- ZrU<sub>2</sub>S<sub>5</sub> (space group No. 62): r2SCAN heat capacity at constant volume (50 K) 51.2 J/(mol K), heat capacity at constant volume (100 K) 112.8 J/(mol K), heat capacity at constant volume (200 K) 167.2 J/(mol K), heat capacity at constant volume (298 K) 184.0 J/(mol K), heat capacity at constant volume (600 K) 195.2 J/(mol K), heat capacity at constant volume (1000 K) 198.4 J/(mol K)
- MnTa4S8 (space group P63/mmc): r2SCAN heat capacity at constant volume (50 K) 57 J/(mol K), heat capacity at constant volume (100 K) 142 J/(mol K), heat capacity at constant volume (200 K) 247 J/(mol K), heat capacity at constant volume (298 K) 285 J/(mol K), heat capacity at constant volume (600 K) 313 J/(mol K), heat capacity at constant volume (1000 K) 320 J/(mol K)
- K<sub>2</sub>P<sub>3</sub> (space group No. 69): r²SCAN+rVV10 heat capacity at constant volume (50 K) 42.0 J/(mol K), heat capacity at constant volume (100 K) 76.5 J/(mol K), heat capacity at constant volume (200 K) 103.0 J/(mol K), heat capacity at constant volume (298 K) 113.0 J/(mol K), heat capacity at constant volume (600 K) 121.5 J/(mol K), heat capacity at constant volume (1000 K) 123.5 J/(mol K)
- CuAgPO<sub>4</sub> (space group No. 14): r2SCAN heat capacity at constant volume (50 K) 33.6 J/(mol K), heat capacity at constant volume (100 K) 65.1 J/(mol K), heat capacity at constant volume (200 K) 102.9 J/(mol K), heat capacity at constant volume (298 K) 125.3 J/(mol K), heat capacity at constant volume (600 K) 156.1 J/(mol K), heat capacity at constant volume (1000 K) 166.6 J/(mol K)
- GaBiO<sub>3</sub> (space group No. 26): r2SCAN heat capacity at constant volume (50 K) 21.0 J/(mol K), heat capacity at constant volume (100 K) 46.5 J/(mol K), heat capacity at constant volume (200 K) 82.0 J/(mol K), heat capacity at constant volume (298 K) 99.5 J/(mol K), heat capacity at constant volume (600 K) 117.0 J/(mol K), heat capacity at constant volume (1000 K) 122.0 J/(mol K)
- NiMgO<sub>2</sub> (space group No. 166): r²SCAN+U heat capacity at constant volume (50 K) 4.0 J/(mol K), heat capacity at constant volume (100 K) 22.0 J/(mol K), heat capacity at constant volume (200 K) 58.4 J/(mol K), heat capacity at constant volume (298 K) 76.8 J/(mol K), heat capacity at constant volume (600 K) 93.2 J/(mol K), heat capacity at constant volume (1000 K) 97.2 J/(mol K)
- ErFeO3 (space group Pnma): r²SCAN+U heat capacity at constant volume (50 K) 15.5 J/(mol K), heat capacity at constant volume (100 K) 39.5 J/(mol K), heat capacity at constant volume (200 K) 78.5 J/(mol K), heat capacity at constant volume (298 K) 98.5 J/(mol K), heat capacity at constant volume (600 K) 117.0 J/(mol K), heat capacity at constant volume (1000 K) 122.0 J/(mol K)
- NaMgAs (space group P4/nmm): r2SCAN heat capacity at constant volume (50 K) 22.5 J/(mol K), heat capacity at constant volume (100 K) 47.1 J/(mol K), heat capacity at constant volume (200 K) 65.1 J/(mol K), heat capacity at constant volume (298 K) 70.2 J/(mol K), heat capacity at constant volume (600 K) 73.5 J/(mol K), heat capacity at constant volume (1000 K) 74.4 J/(mol K)
- KTeOF<sub>3</sub> (space group No. 4): r2SCAN heat capacity at constant volume (50 K) 46.2 J/(mol K), heat capacity at constant volume (100 K) 79.8 J/(mol K), heat capacity at constant volume (200 K) 113.4 J/(mol K), heat capacity at constant volume (298 K) 127.8 J/(mol K), heat capacity at constant volume (600 K) 142.8 J/(mol K), heat capacity at constant volume (1000 K) 147.0 J/(mol K)
- GaNi<sub>2</sub>SeS<sub>2</sub> (space group No. 1): r2SCAN heat capacity at constant volume (50 K) 37.8 J/(mol K), heat capacity at constant volume (100 K) 80.4 J/(mol K), heat capacity at constant volume (200 K) 122.4 J/(mol K), heat capacity at constant volume (298 K) 135.6 J/(mol K), heat capacity at constant volume (600 K) 145.8 J/(mol K), heat capacity at constant volume (1000 K) 148.2 J/(mol K)
- CuLaTeS (space group No. 14): r2SCAN heat capacity at constant volume (50 K) 40.0 J/(mol K), heat capacity at constant volume (100 K) 71.6 J/(mol K), heat capacity at constant volume (200 K) 90.4 J/(mol K), heat capacity at constant volume (298 K) 95.2 J/(mol K), heat capacity at constant volume (600 K) 98.8 J/(mol K), heat capacity at constant volume (1000 K) 99.2 J/(mol K)
- potassium selenate tellurate (K<sub>2</sub>(H<sub>6</sub>TeO<sub>6</sub>)(SeO<sub>4</sub>)) (space group No. 15): r2SCAN heat capacity at constant volume (50 K) 78 J/(mol K), heat capacity at constant volume (100 K) 146 J/(mol K), heat capacity at constant volume (200 K) 236 J/(mol K), heat capacity at constant volume (298 K) 296 J/(mol K), heat capacity at constant volume (600 K) 390 J/(mol K), heat capacity at constant volume (1000 K) 434 J/(mol K)
- C2H6AlBr3Te (space group Pbcm): r²SCAN+rVV10 heat capacity at constant volume (50 K) 82 J/(mol K), heat capacity at constant volume (100 K) 124 J/(mol K), heat capacity at constant volume (200 K) 162 J/(mol K), heat capacity at constant volume (298 K) 186 J/(mol K), heat capacity at constant volume (600 K) 233 J/(mol K), heat capacity at constant volume (1000 K) 266 J/(mol K)
- TiHoSi (space group No. 129): r2SCAN heat capacity at constant volume (50 K) 18.0 J/(mol K), heat capacity at constant volume (100 K) 41.7 J/(mol K), heat capacity at constant volume (200 K) 62.7 J/(mol K), heat capacity at constant volume (298 K) 68.7 J/(mol K), heat capacity at constant volume (600 K) 73.2 J/(mol K), heat capacity at constant volume (1000 K) 74.4 J/(mol K)
- C<sub>6</sub>H<sub>4</sub>Br<sub>2</sub> (space group No. 14): r²SCAN+rVV10 heat capacity at constant volume (50 K) 44 J/(mol K), heat capacity at constant volume (100 K) 68 J/(mol K), heat capacity at constant volume (200 K) 102 J/(mol K), heat capacity at constant volume (298 K) 132 J/(mol K), heat capacity at constant volume (600 K) 200 J/(mol K), heat capacity at constant volume (1000 K) 244 J/(mol K)
- PdHgP<sub>2</sub>O<sub>7</sub> (space group No. 15): r2SCAN heat capacity at constant volume (50 K) 47 J/(mol K), heat capacity at constant volume (100 K) 87 J/(mol K), heat capacity at constant volume (200 K) 144 J/(mol K), heat capacity at constant volume (298 K) 183 J/(mol K), heat capacity at constant volume (600 K) 238 J/(mol K), heat capacity at constant volume (1000 K) 260 J/(mol K)
- Mg<sub>2</sub>CaSe<sub>3</sub> (space group No. 71): r2SCAN heat capacity at constant volume (50 K) 45.0 J/(mol K), heat capacity at constant volume (100 K) 99.0 J/(mol K), heat capacity at constant volume (200 K) 133.2 J/(mol K), heat capacity at constant volume (298 K) 141.6 J/(mol K), heat capacity at constant volume (600 K) 147.6 J/(mol K), heat capacity at constant volume (1000 K) 148.8 J/(mol K)
- BeMgO<sub>2</sub> (space group No. 33): r2SCAN heat capacity at constant volume (50 K) 3.2 J/(mol K), heat capacity at constant volume (100 K) 14.0 J/(mol K), heat capacity at constant volume (200 K) 41.6 J/(mol K), heat capacity at constant volume (298 K) 62.4 J/(mol K), heat capacity at constant volume (600 K) 87.2 J/(mol K), heat capacity at constant volume (1000 K) 94.8 J/(mol K)
- sodium yttrium bromide (Na<sub>3</sub>YBr<sub>6</sub>) (space group No. 14): r²SCAN+rVV10 heat capacity at constant volume (50 K) 128 J/(mol K), heat capacity at constant volume (100 K) 200 J/(mol K), heat capacity at constant volume (200 K) 235 J/(mol K), heat capacity at constant volume (298 K) 242 J/(mol K), heat capacity at constant volume (600 K) 248 J/(mol K), heat capacity at constant volume (1000 K) 249 J/(mol K)
- Ca2ScOsO6 (space group P21/c): r2SCAN heat capacity at constant volume (50 K) 23 J/(mol K), heat capacity at constant volume (100 K) 77 J/(mol K), heat capacity at constant volume (200 K) 156 J/(mol K), heat capacity at constant volume (298 K) 195 J/(mol K), heat capacity at constant volume (600 K) 233 J/(mol K), heat capacity at constant volume (1000 K) 243 J/(mol K)
- copper(II) selenate (CuSeO<sub>4</sub>) (space group No. 15): r2SCAN heat capacity at constant volume (50 K) 21.6 J/(mol K), heat capacity at constant volume (100 K) 49.2 J/(mol K), heat capacity at constant volume (200 K) 86.4 J/(mol K), heat capacity at constant volume (298 K) 108.6 J/(mol K), heat capacity at constant volume (600 K) 135.6 J/(mol K), heat capacity at constant volume (1000 K) 144.0 J/(mol K)
- α-manganese sulphate (MnSO4): r²SCAN+U heat capacity at constant volume (50 K) 18.6 J/(mol K), heat capacity at constant volume (100 K) 46.8 J/(mol K), heat capacity at constant volume (200 K) 79.2 J/(mol K), heat capacity at constant volume (298 K) 99.0 J/(mol K), heat capacity at constant volume (600 K) 129.0 J/(mol K), heat capacity at constant volume (1000 K) 141.0 J/(mol K); vs measured: heat capacity 100.2 J/(mol K) (298 K)
- ZnNiGeO4 (space group P4122): r²SCAN+U heat capacity at constant volume (50 K) 12.6 J/(mol K), heat capacity at constant volume (100 K) 44.1 J/(mol K), heat capacity at constant volume (200 K) 98.7 J/(mol K), heat capacity at constant volume (298 K) 129.5 J/(mol K), heat capacity at constant volume (600 K) 160.3 J/(mol K), heat capacity at constant volume (1000 K) 169.4 J/(mol K)
- BP (space group R-3m): r2SCAN heat capacity at constant volume (50 K) 0.8 J/(mol K), heat capacity at constant volume (100 K) 5.8 J/(mol K), heat capacity at constant volume (200 K) 19.0 J/(mol K), heat capacity at constant volume (298 K) 29.4 J/(mol K), heat capacity at constant volume (600 K) 42.8 J/(mol K), heat capacity at constant volume (1000 K) 47.2 J/(mol K); vs measured: BP (F-43m): heat capacity 31.34 J/(mol K) (300 K, handbook value)
- CoZrSi (space group No. 62): r2SCAN heat capacity at constant volume (50 K) 10.8 J/(mol K), heat capacity at constant volume (100 K) 34.8 J/(mol K), heat capacity at constant volume (200 K) 58.5 J/(mol K), heat capacity at constant volume (298 K) 66.6 J/(mol K), heat capacity at constant volume (600 K) 72.6 J/(mol K), heat capacity at constant volume (1000 K) 74.1 J/(mol K)
- Li<sub>2</sub>BF<sub>5</sub> (space group No. 141): r2SCAN heat capacity at constant volume (50 K) 26.4 J/(mol K), heat capacity at constant volume (100 K) 64.0 J/(mol K), heat capacity at constant volume (200 K) 116.0 J/(mol K), heat capacity at constant volume (298 K) 144.0 J/(mol K), heat capacity at constant volume (600 K) 179.2 J/(mol K), heat capacity at constant volume (1000 K) 191.2 J/(mol K)
- MoF4 (space group P1): r²SCAN+U+rVV10 heat capacity at constant volume (50 K) 16.0 J/(mol K), heat capacity at constant volume (100 K) 42.0 J/(mol K), heat capacity at constant volume (200 K) 80.5 J/(mol K), heat capacity at constant volume (298 K) 99.5 J/(mol K), heat capacity at constant volume (600 K) 117.0 J/(mol K), heat capacity at constant volume (1000 K) 122.0 J/(mol K)
- AlMnYS<sub>4</sub> (space group No. 74): r2SCAN heat capacity at constant volume (50 K) 36.4 J/(mol K), heat capacity at constant volume (100 K) 89.6 J/(mol K), heat capacity at constant volume (200 K) 140.0 J/(mol K), heat capacity at constant volume (298 K) 157.5 J/(mol K), heat capacity at constant volume (600 K) 170.1 J/(mol K), heat capacity at constant volume (1000 K) 172.9 J/(mol K)
- C<sub>20</sub>H<sub>12</sub>MnN<sub>2</sub>O<sub>4</sub> (space group No. 15): r²SCAN+rVV10 heat capacity at constant volume (50 K) 78 J/(mol K), heat capacity at constant volume (100 K) 152 J/(mol K), heat capacity at constant volume (200 K) 265 J/(mol K), heat capacity at constant volume (298 K) 370 J/(mol K), heat capacity at constant volume (600 K) 624 J/(mol K), heat capacity at constant volume (1000 K) 780 J/(mol K)
- AlIn<sub>3</sub>Sb<sub>4</sub> (space group No. 121): r²SCAN+rVV10 heat capacity at constant volume (50 K) 84.0 J/(mol K), heat capacity at constant volume (100 K) 142.4 J/(mol K), heat capacity at constant volume (200 K) 180.0 J/(mol K), heat capacity at constant volume (298 K) 190.4 J/(mol K), heat capacity at constant volume (600 K) 196.8 J/(mol K), heat capacity at constant volume (1000 K) 198.4 J/(mol K)
- IrAuS<sub>2</sub> (space group No. 166): r2SCAN heat capacity at constant volume (50 K) 26.4 J/(mol K), heat capacity at constant volume (100 K) 47.6 J/(mol K), heat capacity at constant volume (200 K) 75.2 J/(mol K), heat capacity at constant volume (298 K) 86.8 J/(mol K), heat capacity at constant volume (600 K) 96.0 J/(mol K), heat capacity at constant volume (1000 K) 98.4 J/(mol K)
- Cs<sub>2</sub>KRhC<sub>6</sub>N<sub>6</sub> (space group No. 14): r2SCAN heat capacity at constant volume (50 K) 115 J/(mol K), heat capacity at constant volume (100 K) 181 J/(mol K), heat capacity at constant volume (200 K) 261 J/(mol K), heat capacity at constant volume (298 K) 301 J/(mol K), heat capacity at constant volume (600 K) 342 J/(mol K), heat capacity at constant volume (1000 K) 366 J/(mol K)